DFT results

CoZn2 (P-3m1, no. 164) / HSE06 / theoretical VBM–CBM gap 0.00 eV
β-AlIn0.5Ga0.5O3/β-In0.25Ga1.75O3 on β-Ga2O3(001) / a dielectric-dependent hybrid+SOC / conduction band offset of β-In0.25Ga1.75O3 with respect to β-AlIn0.5Ga0.5O3 -0.285 eV / theoretical band gap of β-AlIn0.5Ga0.5O3 5.142 eV / theoretical band gap of β-In0.25Ga1.75O3 4.863 eV
BaSrAmSbO6 (P-1, no. 2) / r²SCAN shifted to the HSE06 gap / threshold energy for direct absorption of 1 per micrometer 3.02 eV / theoretical excess of the optical onset over the energy gap 0.14 eV / threshold energy for direct absorption of 10 per micrometer 3.08 eV / optical absorption coefficient for vertical transitions at a wavelength of 589 nm 0.00 per μm / η_max of an ideal 0.5 μm thick solar cell (direct transitions only) 3.9 %
NaGeH (P2_1/m, no. 11), in the NaSnH lattice / GGA-PBEsol / lowest Γ-point phonon frequency excluding acoustic modes (imaginary reported as negative) 71.87 cm⁻¹
Y8Zn2In (C2/m, no. 12) / r²SCAN / average volume of yttrium atoms by Bader partitioning 24.0 Å3 / average volume of zinc atoms by Bader partitioning 34.6 Å3 / average volume of indium atoms by Bader partitioning 46.1 Å3
Y2W2O7 (C2/m, no. 12) / r²SCAN+U (remark: the magnetic order is undecided) / total magnetic moment per atom 0.00 μ_B/atom
C2H6O6 (P2_1/c, no. 14) / vdW-DF-cx (remark: doubtful: it relaxed to a cell whose proportions differ from the given one's by over 8%) / cell volume per atom 7.9 Å³/atom; vs experiment: volume = 8.74 Å³/atom (100 K, diffraction)
Si0.73P0.16B0.11O2.025 glass / r²SCAN+rVV10 (remark: a learned potential made the glass) / Cahill minimum lattice thermal conductivity at 300 K 0.98 W/m·K / Cahill-Pohl minimum thermal conductivity at high temperature 1.1 W/m·K / speed of sound (longitudinal) 5.35 km s⁻¹ / transverse sound velocity 3.21 km s⁻¹
MgAu2Ga(10-10) surface (P6_3/mmc, no. 194), terminated by 2 Ga over MgAu2 / r²SCAN / E_vac − E_F 4.29 eV
Rb2Ca(SeO3)2 (R-3m, no. 166) / r²SCAN+rVV10 shifted to the HSE06 gap / n(E ⊥ c) at 589 nm 1.65 / n_c(589 nm) 1.53
Sc2AuGa3 (P3m1), (11-20) surface, 4.3 Å film / GGA-PBEsol / E_surf 1.46 J/m²
Pm-3m SrMg(100) on Fm-3m SrS(100), fit 2 / r²SCAN+rVV10 with HSE06 band edges (remark: this method failed a lab check: a barrier's change between two metals on one substrate) / Schottky barrier height for electrons 0.377 eV / Schottky barrier height for holes 3.04 eV
Bi7PS12 (Pm, no. 6) / HSE06+D3 / theoretical VBM–CBM gap 1.36 eV
BaYCr2O8 (C2) / HSE06 / size of the largest magnetic moment inside any chromium atomic sphere 0.75 μ_B
defect chalcopyrite ZnGa2S4 (I-4), S on Ga's site, site 2c at 0 0.5 0.25 / HSE06 (remark: further charges may be stable) / charge-state transition level (-1/-2) referenced to the VBM 2.99 eV / charge-state transition level (-1/-2) under the CBM 0.55 eV / charge-state transition level (-2/-3) referenced to the VBM 3.00 eV / charge-state transition level (-2/-3) under the CBM 0.55 eV
Ba2FeWO6 (Fm-3m) / PET-OMat-S (machine-learned potential) / lowest Γ-point phonon frequency excluding acoustic modes (imaginary reported as negative) 107.1 cm⁻¹
ε-lutetium(III) sulfide / r²SCAN / stiffness coefficient c11 126 GPa / stiffness coefficient c12 65.7 GPa / stiffness coefficient c13 58.6 GPa / stiffness coefficient c33 120 GPa / stiffness coefficient c44 41.4 GPa / stiffness coefficient c14 -3.5 GPa
BaAgGe2 (Cmcm) / r²SCAN / plasma energy ħω_p 4.07 eV / Fermi velocity v_F (rms) 6.46 ×10⁵ m/s / electrical resistivity times electron MFP 20.4 ×10⁻¹⁶ Ω m² / minimum plasma frequency 2.44 eV / maximum Drude plasma frequency 5.11 eV / ρ_0λ along the best axis 12.8 ×10⁻¹⁶ Ω m²
NbOIBr2 (C2, no. 5) / SevenNet-l3i5+D3(BJ) (machine-learned potential) / lowest Γ-point phonon frequency excluding acoustic modes (imaginary reported as negative) 29.12 cm⁻¹
Ba2PdZn4Ge3 (P-4m2, no. 115) / r²SCAN / real part of the relative permittivity at 633 nm 8.6 / imaginary part of the dielectric function at 633 nm 21
(benzene)tricarbonylchromium (C9H6CrO3) (P2_1/m, no. 11) / r²SCAN+rVV10 / energy separation between the two highest valence bands 0.00 eV
La3YNi4 (Pmm2, no. 25) / r²SCAN / average volume of lanthanum atoms by Bader partitioning 24.0 Å3 / average volume of yttrium atoms by Bader partitioning 17.2 Å3 / average volume of nickel atoms by Bader partitioning 21.7 Å3
ordered HgS0.25Se0.5Te0.25 (R3m, no. 160), biaxial ε_∥ = -0.75%, (10-10) plane / r²SCAN / cell volume per atom 30.0 Å³/atom
Sr2Pt7GaP3 (I-4m2, no. 119) / r²SCAN / formation energy -0.89 eV/atom